Computed values

Pb3OF4 (C2) by DFT-PBE -> formation energy -2.03 eV per atom
Sr4NiAg (#26) by r2SCAN, from the optical spectrum -> plasma energy of the free electrons 2.62 eV
HfZrCN (#156) by DFT-PBEsol -> formation energy -1.30 eV per atom
KFeCr2O8 (#12) by PBEsol+DMFT at 600 K, paramagnetic -> largest instantaneous local moment along one axis by DMFT 4.61 μB, paramagnet's largest lasting local moment along one axis by DMFT 4.6 μB, gap of the paramagnet by DMFT 1.8 eV
MnGeTe2 (#166) by r2SCAN+rVV10 -> density 6.27 g/cm³, cohesive energy 3.39 eV/atom
AlBP2 (#160), uniaxial strain ∥ [0001]: +0.8% by DFT-PBEsol -> shear modulus (Hill average) 72.39 GPa, Young's modulus (Hill average) 176.8 GPa, elastic constant C11 198.2 GPa, elastic constant C12 47.07 GPa, elastic constant C13 48.93 GPa
CsLi5S3 (#129) by DFT (r2SCAN) -> density 2.56 g/cm³, energy above competing phases 17 meV/atom, cohesive energy 3.39 eV/atom
Sn3IrI3 (#214) by DFT (r2SCAN) -> density 7.02 g/cm³, energy above competing phases 207 meV/atom, cohesive energy 3.19 eV/atom, states at Fermi level 0.36 per eV per atom
TiCuAl4 (#139) by DFT (r2SCAN) -> density of states within about 0.2 eV of the Fermi level 0.813 states/eV per atom, Drude plasma energy (mean over directions) 4.472 eV, Drude plasma energy (in the basal plane) 4.025 eV, Drude plasma energy (along c) 5.253 eV, resistivity times mean free path, ρλ (mean over directions) 10.16 10⁻¹⁶ Ω m², resistivity times mean free path, ρλ (in the basal plane) 12.98 10⁻¹⁶ Ω m²
PtAu3Al8 (#221) by DFT (r2SCAN) -> formation energy -0.61 eV per atom
10^20.67 cm⁻³ Nb-doped MoS2 from growth at 1100 °C and anion share 0.9 by r2SCAN -> log10 of the holes per cm³ 20.67, supersaturation -0.174 eV
Ta2NbCl7 (C2/m) by r2SCAN+rVV10 -> density 5.27 g/cm³, cohesive energy 4.79 eV/atom
Ti2AlCu (#99) by DFT-PBEsol -> bulk modulus 128 GPa
InAlN2 (#160), -3% biaxial strain parallel to (0001) by r2SCAN+rVV10 -> mean electron effective mass 0.17 electron masses
GaAlN2 (#166) by DFT-PBEsol -> density 5.841 g/cm³, mean distance to the nearest neighbour 2.056 Å, lattice constant a 2.927 Å, lattice constant c 14.34 Å, mean distance from the Ga site to its 6 nearest neighbours 2.098 Å
MgBe2F6 (P1) by hybrid DFT (HSE06) -> theoretical band gap 9.76 eV
AsF3 (#33) by GW (G₀W₀@r2SCAN) -> theoretical band gap 9.84 eV
Sr2Si (#62) by DFT (LDA) -> theoretical band gap 0.16 eV
Ag2TiO3 (#12) by DFT (r2SCAN) -> theoretical Kane energy of the transition across the least direct gap 0.00 eV
MgIn2Te4 (#111), start: r²SCAN by GW (G₀W₀@r2SCAN) -> theoretical band gap 1.83 eV
RbU2Se6 (Immm) by DFT (r2SCAN) -> density 6.64 g/cm³, energy above competing phases -27 meV/atom, cohesive energy 4.38 eV/atom, states at Fermi level 0.11 per eV per atom
Li4Pd3AuPb4 (#21) by SevenNet-0 (machine-learned potential) -> volume 21.5 Å³ per atom
α-Al2O3 (#167), W-for-Al substitution, 1-in-16 replacement by DFT-PBEsol (remark: doubtful: it includes the strain energy of another functional's geometry) -> substitution energy 6.76 eV
ZrPtSn (F-43m) by r2SCAN+rVV10 -> net magnetic moment 0.00 μB per atom
MgCuAs (Pnma) by hybrid DFT (HSE06) -> theoretical band gap 0.14 eV
Rb2PtAu2 (#63) by DFT (r2SCAN) -> volume 28.5 Å³ per atom
FeNiGe (Pnma) by DFT (r2SCAN) -> largest atomic moment 2.73 μB, magnetisation 0.00 T, size of the spin polarisation at Fermi level 0.0 %, lead of parallel spins over the best other order -21.9 meV per magnetic atom
PbSn2O6 (#8), temperature: 300 by Boltzmann equation in r2SCAN -> mean lattice thermal conductivity at 300 K by the Boltzmann equation in r2SCAN 14.87 W/(m K)
Al3O3(BO3) (#2) by hybrid DFT (HSE06) -> formation energy -2.92 eV per atom
CsTe4 (P21/c) by a learned potential, harmonic, on a structure that the potential relaxed and DFT didn't -> lowest optical phonon at Γ (negative if imaginary) by a learned potential -7 cm⁻¹, highest phonon at Γ without the LO shift by a learned potential 183 cm⁻¹, lowest phonon among the waves that double the cell (negative if imaginary) by a learned potential -8 cm⁻¹, most imaginary phonon (negative, or 0 if there is none) by a learned potential -8 cm⁻¹, top of the phonon spectrum by a learned potential 184 cm⁻¹
delafossite CuAlO2 (#166), -3% biaxial strain parallel to (0001) by PET-OMat-S (machine-learned potential) -> mean lattice thermal conductivity at 300 K 70.12 W/(m K), lattice thermal conductivity across the c axis at 300 K 66.62 W/(m K), lattice thermal conductivity along the c axis at 300 K 77.12 W/(m K), mean lattice thermal conductivity at 300 K with a single isotope of each element 71.12 W/(m K) [experimental value: unstrained CuAlO2 (delafossite, R-3m): thermal conductivity 3.5 W/(m K) (298 K), thermal conductivity 3.5 W/(m K) (298 K, bulk material)]
BaCO3 (#160) by MACE-MPA-0 (machine-learned potential) -> volume 16.1 Å³ per atom [experimental value: BaCO3 (Pnma): volume 15.23 Å³/atom (298 K, diffraction)]